DFT results

Crystal  Space group  Case  experiment  Theory  Remark  Result
Zr3SnO8  P-43m  -  -  r²SCAN + SOC  -  hole-band spin splitting 2 meV; spin-orbit-induced spin splitting in the conduction band 0.00 meV
quartz (silica)  P3221  S-Ge pair (SO–GeSi)  -  DFT (r2SCAN)  -  (0/1+) donor level above the valence band 0.58 eV; acceptor ionization energy (1-/0) 5.86 eV
BiCoRuO6  P312  -  -  r²SCAN+U  -  logarithmic volume derivative of the magnetic moment -0.94; hydrostatic bulk modulus 123 GPa
Gd2SnI2  P-3m1  at 300 K  -  r²SCAN+rVV10  -  50% quantile of the κL-weighted phonon frequency distribution for a 100 nm grain size 45 cm^-1; 90% quantile of the κL-weighted phonon frequency distribution for a 100 nm grain size 109 cm^-1
PbAt2  P63mc  -  -  GAM  doubtful: it includes the strain energy of another functional's geometry  ΔEf -0.76 eV/atom
thorium nitride bromide (ThNBr)  P4/nmm  at T = 600 K  -  r²SCAN+rVV10  -  phonon frequency at which cumulative κ_lat reaches 50% of the total 74 cm^-1; phonon frequency at which cumulative κ_lat reaches 90% of the total 450 cm^-1
TaNbCo3Cu  Amm2  -  -  rev-vdW-DF2  -  N(E) within ~0.4 eV of EF 1.347 states/eV per atom
lanthanum aluminate (LaAlO3)  R-3c  interstitial Ag diffusion, rhombohedral, q=+1  -  hybrid DFT (HSE06)  -  3D migration energy barrier Em 1.17 eV
KPtBi  P21/m  -  -  DFT (r2SCAN)  -  ΔEf -0.43 eV/atom
AgIr2Cu  P4/mmm  -  -  hybrid DFT (HSE06)  without LO-TO splitting  top zone-centre optical mode 231 cm^-1
BaCa2Ti2H14  I4/mmm  conduction electrons  -  HSE06 + SOC  -  300 K Seebeck coefficient when doped to 1e+18 carriers per cubic centimeter -480 uV/K; 300 K Seebeck coefficient when doped to 1e+19 carriers per cubic centimeter -285 uV/K; 300 K Seebeck coefficient when doped to 1e+20 carriers per cubic centimeter -115 uV/K; 300 K Seebeck coefficient when doped to 1e+21 carriers per cubic centimeter -28 uV/K
AlB4N5  R3m  -  -  DFT-PBEsol  -  calculated band gap Eg 2.57 eV
AgCuHgSiS4  I-4  (001) surface, terminated by Ag (out of AgCu), with 2 S beneath, from the bulk band edges  -  DFT (r2SCAN)  -  surface ionization potential (IP) 4.91 eV
Zr4RhCu3  R-3m  -  -  DFT (r2SCAN)  -  volume per atom 17.4 Å3/atom
MgZn2O3  Pm  Cd substituting for Zn (site 4 of 4), 1 in 16  MgZn2O3 (alloy, P63mc): band gap = 3.99 eV (film, optical transmission)  DFT-PBEsol  -  calculated maximum bandgap in the neighbourhood of the Fermi energy 1.214 eV; calculated HOMO-LUMO gap 1.214 eV
NiIrAsO6  P-31c  -  -  r²SCAN+U  -  total DOS at the Fermi energy calculated with SOC 0.11 per eV per atom
SrCa2CuF8  P-1  -  -  DFT (r2SCAN)  -  average on-site force constant of Sr 159 N/m; average on-site force constant of Ca 134 N/m; average on-site force constant of Cu 235 N/m; average on-site force constant of F 96 N/m
K2Sr2Te3  R-3m  -  -  vdW-DF-cx  -  ΔEf -1.36 eV/atom
RbHg2BSe4  I222  -  -  r²SCAN+rVV10 shifted to the HSE06 gap  -  static refractive index n(0) 2.62; high-frequency relative permittivity 6.88; refractive index at 589 nm 2.93; long-wavelength birefringence 0.536; Δn at 589 nm 0.811; optical absorption edge at 1 μm⁻¹ (direct transitions only) 1.83 eV
K4(H2P2O7)2·H2O  C2/c  H vacancy defect (VH), site (0.09, 0.3, 0.65), multiplicity 8, Wyckoff letter f  -  r²SCAN with HSE06 band edges  further charges may be stable  unpaired electron count at charge 0 1; unpaired electron count at charge -1 0.00
Y2WC2  P42/mnm  -  -  DFT (r2SCAN)  -  volume per atom 16.2 Å3/atom
palladium sulfide (PdS)  P-3m1  neutral Pd vacancy defect (VPd), biaxially strained by +2% in the (0001) plane, supercell of 36 atoms, palladium-rich  -  TPSS  doubtful: it includes the strain energy of another functional's geometry  formation energy E_f 0.02 eV
La5Co2Ag2  Cmce  -  -  DFT (r2SCAN)  -  La 5d electron count per atom (filled states) 2.3; EF-referenced center of mass of the occupied La 5d partial DOS -1.64 eV; La 4f electron count per atom (filled states) 0.2; EF-referenced center of mass of the occupied La 4f partial DOS -1.21 eV; Co 3d electron count per atom (filled states) 7.9; EF-referenced center of mass of the occupied Co 3d partial DOS -1.53 eV
Ba2CuSn3  Fmmm  -  -  DFT (r2SCAN)  -  lightness (L*) 73; CIELAB a* (+ red, − green) 3; CIELAB b* (+ yellow, − blue) 4; CIE 1976 a,b chroma 4